Formula  Space group  Case  lab value  Method  Remark  Result
C2H10MgN8O4  P21/c  -  -  r2SCAN+rVV10  -  energy above hull 183 meV/atom; cohesive energy 4.19 eV/atom; density 1.77 g/cm³
ZrCu2Cl6  R-3  -  -  r2SCAN+D3(BJ)  -  calculated band gap 1.76 eV
TaTiYO6  P-31c  -  -  r²SCAN  -  formation energy -3.50 eV/atom
Sn2PtRuTa2  I-42d  V(Ta) defect  -  r2SCAN with HSE06 band edges  -  unpaired electrons (charge +1) 0.00; unpaired electrons (charge 0) 1; unpaired electrons (charge -1) 0.00; unpaired electrons (charge -2) 1
CrPSe3  Pnma  -  CrPSe3 (C2/m): ordered moment = 3.2 μB (for Cr, 25 K, neutron powder diffraction)  r2SCAN+rVV10  -  site moments (Cr) 2.87 μB; site moments (P) 0.04 μB
KGeBr3  Pna21  -  -  r2SCAN+rVV10  -  mean Bader charge (K) 0.86 e; mean Bader charge (Ge) 0.98 e; mean Bader charge (Br) -0.61 e
CrMn2Pt  Fm-3m  on the lattice of CrMn2Co  -  LDA (VWN)  doubtful  calculated band gap 0.00 eV
ScGdS3  Pnma  -  -  r²SCAN  -  field gradient Vzz (Gd) -13.8 ×10²¹ V/m²; field gradient's asymmetry (Gd) 0.57; quadrupole coupling size (Gd) 422 MHz; highest NQR line (Gd) 222 MHz; field gradient Vzz (Sc) 1.27 ×10²¹ V/m²; field gradient's asymmetry (Sc) 0.94